Calculated properties

- Th3Pt3As4 (I-43d): DFT-PBE net magnetization 0.00 μ_B/atom
- K2Be(SO4)2 (C2): DD-r2SCANH calculated bandgap 10.24 eV
- chalcopyrite LiGaTe2 (I-42d): DFT-r2SCAN net magnetization 0.00 μ_B/atom
- NiCuAl2 (P4/mmm): DFT-PBEsol intrinsic resistivity at 300 K 6.2 μΩ cm
- LiMgF3 (Im-3): DFT-r2SCAN net magnetization 0.00 μ_B/atom
- V5Si3O (P63/mcm): DFT-PBE bulk modulus B 202 GPa
- AlTiTaO6 (P-421m): r2SCAN with independent particles and G0W0's gap, at long wavelengths long-wavelength birefringence in the independent-particle approximation 0.102, n(0) (IPA) 2.11
- SrBr2 (Pca21): DFT-r2SCAN (remark: without LO-TO splitting) highest phonon wavenumber at q = 0 (without LO–TO splitting) 149 1/cm
- RuCoRh (I4mm): DFT-PBEsol atomic volume 12.3 A^3/atom
- Ti2TaCuCd (I4mm): DFT-r2SCAN mass density 8.99 g/cm3, formation energy with respect to competing phases 60 meV atom⁻¹, atomization energy per atom 4.49 eV atom⁻¹, density of states at the Fermi level 0.78 per eV per atom
- MgTi3C2 (P63/mmc): DFT-r2SCAN formation energy from the elements -0.72 eV atom⁻¹
- YHfSi (P4/nmm): DFT-r2SCAN (remark: the magnetic order is undecided) net magnetization 0.01 μ_B/atom
- Zr2CSn MAX phase (P63/mmc): rSCAN mean density of states in a window of roughly ±0.4 eV centred on E_F 0.368 states/eV per atom
- HgO (P63/mmc): r2SCAN+rVV10 formation energy from the elements -0.23 eV atom⁻¹ [expt.: HgO (montroydite, Pnma): formation enthalpy -21.71 kcal/mol (red form)]
- Cu2NF (P-4m2): SevenNet-l3i5 (machine-learned potential) formation energy from the elements -0.10 eV atom⁻¹
- ZrCl3 (P63/mcm), wavelength: 633, thickness: 10: DFT-r2SCAN lowest plasma energy E_p over electric-field directions 0.05 eV, energy width ΔE of the transparent range above the lowest plasmon resonance 2.43 eV, power reflection coefficient at 633 nm 36 %, quasi-static Q_LSPR (−ε_1/ε_2) at 633 nm 0.00, L* value 59, color coordinate a* 6
- Sm3InC (Pm-3m): DFT-PBEsol mass density 7.76 g/cm3, density of states at the Fermi level 0.38 per eV per atom
- U2ReB6 (Pbam): DFT-r2SCAN atomic volume 10.8 A^3/atom
- Na2TlBi (Fm-3m): DFT-HSE06 calculated minimum direct band gap 0.46 eV
- TlScS2 (R-3m), temperature: 600, bands: hse06, carriers: electrons, doping: 19: r2SCAN's bands fitted to HSE06's (with spin-orbit coupling) HSE06 band gap of the underlying bands, including spin–orbit coupling 1.16 eV
- YMn2PdO6 (Immm): DFT-r2SCAN largest atomic magnetic moment 2.90 μB, spontaneous magnetization 0.00 T, abs(P(E_F)) 0.0 %, lowest energy among non-FM spin configurations, referenced to FM -29 meV per magnetic atom
- Ba2SeO (P4/mmm): DFT-PBE (remark: doubtful) hole effective mass m_h* harmonically averaged over directions 1.194 m₀
- LaFeO3 (I4/mcm): r2SCAN+U formation energy from the elements -2.83 eV atom⁻¹ [expt.: LaFeO3 (Pnma): formation enthalpy -1374 kJ/mol (298 K)]
- cubic Na3Sb: DFT (LDA) electron effective mass m* 0.06 m₀